Calculated properties

Q: What does DFT-r2SCAN give for Sc2Ni3Ge5 (scandium nickel germanide) (space group Cmc21)?
A: The bulk modulus B is 121 GPa.

Q: What does DFT-HSE06 give for a complex of arsenic at a substitutional site and tellurium at a substitutional site in diamond cubic silicon (space group Fd-3m)?
A: The association energy (isolated defects minus complex) for (As_Si-Te_Si) (q = +2) formed from As_Si (q = +1) + Te_Si (q = +1) is -0.22 eV and the association energy (isolated defects minus complex) for (As_Si-Te_Si) (q = +1) formed from As_Si (q = +1) + Te_Si (q = 0) is 0.72 eV.

Q: What does r2SCAN shifted to the HSE06 gap give for TiMnCoSi (space group F-43m)?
A: The refractive index extrapolated to infinite wavelength is 4.50, the ion-clamped dielectric constant is 20.3, the refractive index at 589 nm is 5.77, the direct absorption onset at α = 1 μm⁻¹ is 1.76 eV, the calculated offset of the absorption onset above the band gap is 0.23 eV and the direct absorption onset at α = 10 μm⁻¹ is 2.15 eV.

Task: estimate the DFT-HSE06 result for Li2Mg2PdPtSn2 (space group P-4m2).
Answer: calculated VBM–CBM gap 0.0 eV

Q: What does r2SCAN+rVV10 give for amorphous LaNbBaOx (La:Nb:Ba = 50:37:13) (remark: a learned potential made the glass)?
A: The high-frequency relative permittivity (ε∞) is 4.08 and the static dielectric constant is 21.6.

Task: estimate the r2SCAN with HSE06 band edges result for a native yttrium interstitial in Y4Hf3O12 (yttrium hafnium oxide) (space group P-1) (remark: further charges may be stable).
Answer: unpaired electron number in the q = +3 state 0.00, unpaired electron number in the q = +1 state 2 and unpaired electron number in the q = 0 state 1

Task: estimate the BEEF-vdW result for Sc3In3HfSe8 (scandium indium hafnium selenide) (space group R-3m).
Answer: directional harmonic mean hole mass ⟨1/mh*⟩⁻¹ 0.249 m_e, arithmetic mean of the Voigt and Reuss shear moduli 21.88 GPa, Hill Young's modulus EH 54.07 GPa, C11 73.74 GPa and C12 18.17 GPa

Q: What does DFT-r2SCAN give for MgZr9In2 intermetallic (space group P4/mmm)?
A: The interband contribution to ε2 at 3 eV is 16 and the interband contribution to ε2 at 5 eV is 5.3.

Task: estimate the DFT-r2SCAN result for NiRh2Ir2 intermetallic (space group Immm).
Answer: absorptive part ε2 of the interband dielectric function averaged from 800 to 2500 nm 103

Q: What does DFT-r2SCAN give for MnPd5In4 intermetallic (space group P4/mmm)?
A: The number of 3d electrons per manganese atom in filled states is 5.4, the occupied Mn 3d band center relative to the Fermi level is -3.20 eV, the number of 4d electrons per palladium atom in filled states is 9.4, the occupied Pd 4d band center relative to the Fermi level is -3.33 eV, the number of 5s electrons per indium atom in filled states is 1.0 and the occupied In 5s band center relative to the Fermi level is -6.75 eV.

Task: estimate the r2SCAN + spin-orbit coupling result for holes in the valence band of irarsite (IrAsS) (space group P213).
Answer: Seebeck coefficient S at T = 300 K and doping concentration 1e+18 cm⁻³ 587 uV/K, Seebeck coefficient S at T = 300 K and doping concentration 1e+19 cm⁻³ 390 uV/K, Seebeck coefficient S at T = 300 K and doping concentration 1e+20 cm⁻³ 203 uV/K and Seebeck coefficient S at T = 300 K and doping concentration 1e+21 cm⁻³ 85 uV/K

Task: estimate the r2SCAN with HSE06 band edges result for antimony at the germanium position in calcium orthogermanate (space group Pnma).
Answer: unpaired electron number in the q = +1 state 0.00, unpaired electron number in the q = 0 state 1 and unpaired electron number in the q = -1 state 0.00

Task: estimate the r2SCAN+rVV10 with HSE06 band edges result for a cadmium vacancy defect in Cd3BeSe4 (cadmium beryllium selenide) (space group P-43m) (in the growth that favours it most) (remark: further charges may be stable).
Answer: defect formation energy at the valence band maximum (q = +2) 1.13 eV, defect formation energy at the valence band maximum (q = 0) 1.85 eV, defect formation energy at the valence band maximum (q = -1) 2.47 eV and defect formation energy at the valence band maximum (q = -2) 3.60 eV

Task: estimate the r2SCAN with HSE06 band edges result for chlorine at the fluorine position in ZnPdF6 (zinc palladium fluoride) (space group R-3) (in the growth that favours it most).
Answer: energy of defect formation with the Fermi level at the gap centre 1.69 eV

Task: estimate the DFT-r2SCAN result for SrPdPtIn2 intermetallic (space group P4/nmm).
Answer: formation energy per atom -0.8 eV per atom

Task: estimate the r2SCAN+U+rVV10 result for Tl5V2Cl12 (thallium vanadium chloride) (space group P-1).
Answer: nearest-neighbour bond length d(V–Cl) 2.30 angstrom and nearest-neighbour bond length d(Tl–Cl) 2.92 angstrom

Q: What does DFT-r2SCAN give for the (100) surface of PbRe4O12 (lead rhenium oxide) (space group Im-3m)?
A: The E_surf is 1.1 J m⁻².

Task: estimate the DFT-r2SCAN result for La2Ni4In5 intermetallic (space group Fmmm).
Answer: La 5d PDOS at EF (states/eV/La atom) 0.69, La 4f PDOS at EF (states/eV/La atom) 0.098, Ni 3d PDOS at EF (states/eV/Ni atom) 0.67, In 5s PDOS at EF (states/eV/In atom) 0.048 and In 5p PDOS at EF (states/eV/In atom) 0.44

Q: What does r2SCAN+U give for CaLaCrMoO6 (space group Pc)?
A: The E above hull is 19 meV atom⁻¹ and the ρ is 5.87 g/cm³.

Task: estimate the DFT-PBEsol result for W2Ru7Co (space group P3m1) (+4.5% shear strain between [1-100] and [0001]).
Answer: net spin moment 0.0 μ_B/atom

Q: What does DFT-r2SCAN give for BZO (space group P63/mmc)?
A: The formation energy per atom is -3.5 eV per atom.
Experiment gives BaZrO3 (Pm-3m) a formation enthalpy of -1780 kJ/mol (298 K, Barin's thermochemical tables).

Task: estimate the DFT-r2SCAN result for AlB12C2 (space group Cm) (at 300 K).
Answer: intragrain lattice thermal conductivity along a for a grain size of 100 nm 16 W/m-K, lattice thermal conductivity along the b axis within a single 100 nm grain 18 W/m-K and single-grain lattice thermal conductivity κl (c axis, 100 nm grain) 15 W/m-K

Q: What does DFT-r2SCAN give for Nb5Cu4Ge4 (space group I4/m)?
A: The interband contribution to ε2 at 0.5 eV is 52, the interband contribution to ε2 at 0.75 eV is 44, the interband contribution to ε2 at 1 eV is 35, the interband contribution to ε2 at 1.25 eV is 37, the interband contribution to ε2 at 1.5 eV is 27 and the interband contribution to ε2 at 2 eV is 20.

Q: What does r2SCAN+U give for Fe4OF7 (space group Cmc21)?
A: The effective mass of electrons along the crystallographic a axis is 42 m_e.

Task: estimate the DFT-r2SCAN result for NiC2N4H2 (space group Pnnm).
Answer: average phonon frequency of the Ni atoms 204 1/cm, average phonon frequency of the C atoms 847 1/cm, average phonon frequency of the N atoms 600 1/cm and average phonon frequency of the H atoms 1665 1/cm

Task: estimate the DFT-r2SCAN result for Ba2In2O5 (space group Ima2) (+2.4% uniaxial strain along [100]).
Answer: ε(0) 15

Q: What does r2SCAN+rVV10 give for monoclinic LuAM?
A: The net spin moment is 0.0 μ_B/atom.

Task: estimate the DFT-r2SCAN result for Sc3RhC4 (scandium rhodium carbide) (space group Immm).
Answer: Rh-site Vzz 4.70 ×10²¹ V/m², Rh-site field-gradient asymmetry parameter 0.37, C-site Vzz 1.65 ×10²¹ V/m² and C-site field-gradient asymmetry parameter 0.94

Q: What does r2SCAN+rVV10 give for amorphous Si65Zn17Al10B8 oxide (remark: a learned potential made the glass)?
A: The mass density is 2.600 g/cm³, the Young's modulus is 60.061 GPa, the average cation CN is 3.877, the average distance between bonded atoms is 1.680 angstrom and the energy of formation is -2.757 eV per atom.

Q: What does DFT-r2SCAN give for amorphous Ca68Ti20La12 (remark: a learned potential made the glass; the alloy has partly unmixed; some cells are partly ordered)?
A: The mass density is 2.37 g/cm³.

Q: What does DFT-PBEsol give for Ag2CuIn intermetallic (space group Pmmm)?
A: The lowest Γ-point phonon frequency excluding acoustic modes (imaginary reported as negative) is 82.87 1/cm, the electron-phonon coupling strength λ is 0.366 and the electron mean free path λ (300 K) is 14.62 nm.

Task: estimate the r2SCAN+U result for Mn2Fe3W(PO4)6 (space group R3).
Answer: on-site magnetic moment m_W -0.44 μ_B